Simulation summary

compound & symmetry & case & theory & remark & highest phonon wavenumber at q = 0 (without LO–TO splitting) [1/cm] & experiment \\
\hline
aragonite-type PbCO$_3$ & - & - & r2SCAN meta-GGA & without LO-TO splitting & 1493 & highest zone-centre phonon = 1477 cm⁻¹ (298 K, Raman spectroscopy) \\
FeGeSbO$_6$ & P4$_2$nm, no. 102 & - & r2SCAN+U & without LO-TO splitting & 797 & - \\
AgCaCoH6 & F-43m & - & DFT-LDA & without LO-TO splitting & 1865 & - \\
Fe$_2$O$_5$ & C2/m, no. 12 & fixed Ru$_2$O$_5$ cell & DFT (PBEsol) & without LO-TO splitting & 645 & - \\
W$_6$IrRh & Pm$\bar{3}$, no. 200 & - & DFT (PBEsol) & without LO-TO splitting & 261 & - \\
Fr$_2$LiCeBr$_6$ & Fm$\bar{3}$m, no. 225 & - & r2SCAN+U & without LO-TO splitting & 197 & - \\
Mn2CoAl2B2 & Cmmm & - & SevenNet-0 (machine-learned potential) & doubtful: it relaxed to a cell whose proportions differ from the given one's by over 8%; without LO-TO splitting & 733 & - \\
SnWO4 & P21/c & - & r2SCAN meta-GGA & without LO-TO splitting & 873 & SnWO4 (Pnna): highest zone-centre phonon = 778 cm⁻¹ (powder, micro-Raman spectroscopy) \\
Na2H4BO4Cl & P4/nmm & - & DFT (PBEsol) & without LO-TO splitting & 3527 & - \\
SrPd$_2$In$_5$ & Immm, no. 71 & - & r2SCAN meta-GGA & without LO-TO splitting & 211 & - \\
orthorhombic ordered Mo$_{0.5}$W$_{0.5}$TiSi$_2$ & Pmm2 & - & SevenNet-l3i5 (machine-learned potential) & without LO-TO splitting & 400 & - \\
Ti$_5$BSn$_3$ & P6$_3$/mcm, no. 193 & - & SevenNet-0 (machine-learned potential) & without LO-TO splitting & 429 & - \\
Na3Ba2B6O12F & P63/m & - & r2SCAN meta-GGA & without LO-TO splitting & 1565 & - \\
Mg$_2$HfTiIr$_2$Zn$_2$ & P$\bar{4}$m2, no. 115 & - & DFT (PBEsol) & without LO-TO splitting & 318 & - \\
Hf3V3C2N4 & P3m1 & - & MACE-MPA-0 (machine-learned potential) & without LO-TO splitting & 554 & - \\
Cu$_2$AuIn & P4/mmm, no. 123 & - & HISS & without LO-TO splitting & 183 & - \\
Ba(BF4)2 & C2/m & - & r2SCAN meta-GGA & without LO-TO splitting & 1108 & - \\
ReRu$_2$ & P6$_3$/mmc, no. 194 & - & PET-OMat-S (machine-learned potential) & without LO-TO splitting & 224 & - \\
Ag$_2$Zn$_3$Al & R$\bar{3}$m, no. 166 & - & PET-MAD-S 1.6 (machine-learned potential) & without LO-TO splitting & 407 & - \\
Ag2HgSbTe4 & I-42m & - & r2SCAN meta-GGA & without LO-TO splitting & 151 & - \\
Ra$_2$YAsO$_6$ & Fm$\bar{3}$m, no. 225 & - & r2SCAN meta-GGA & without LO-TO splitting & 694 & - \\
L10 NiFe & P4/mmm, no. 123 & +2.25% [110] uniaxial strain & DFT (PBEsol) & without LO-TO splitting & 301 & - \\
trigonal BaSi2 & P-3m1 & - & PET-OMat-S (machine-learned potential) & without LO-TO splitting & 388 & BaSi2 (orthorhombic, Pnma): highest zone-centre phonon = 486 cm⁻¹ (film, Raman microscopy) \\
TiSiO4 & P63mc & - & optPBE-vdW & without LO-TO splitting & 1108 & - \\